| composition | unit cell volume [Å³], measured |
|---|---|
| RbC4O4N3H2 (P21/c, 56 atoms per cell, 298 K, diffraction) | 669 |
| Np2C3 (Pu2C3 type, I-43d, 40 atoms per cell) | 532 |
| Fe21W2C6 (D8_4 ordered, Fm-3m, Z = 4) | 1170 |
| WSi2 (alpha, tetragonal MoSi2-type, I4/mmm, 6 atoms per cell, 100 K, single crystal X-ray diffraction) | 81 |
| NiS2 (pyrite, Pa-3, Z = 4, single crystal) | 184 |
| NdNi4B (P6/mmm, Z = 2, diffraction) | 153 |
| Fe3O4 (magnetite (spinel), Fd-3m, 56 atoms per cell, 296 K, X-ray diffraction) | 592 |
| BiPPb4O8 (P-1, 28 atoms per cell, diffraction) | 464 |
| Pb3SI3Br (P21/m, Z = 2, 293 K, diffraction) | 547 |
| CaMn2P2 (trigonal CaAl2Si2-type, P-3m1, 5 atoms per cell, 293 K, single crystal XRD) | 100 |
| PrBi (B1 (rock salt), Fm-3m, 8 atoms per cell) | 271 |
| ZnAl2O4 (normal spinel, Fd-3m, 56 atoms per cell, powder X-ray diffraction) | 530 |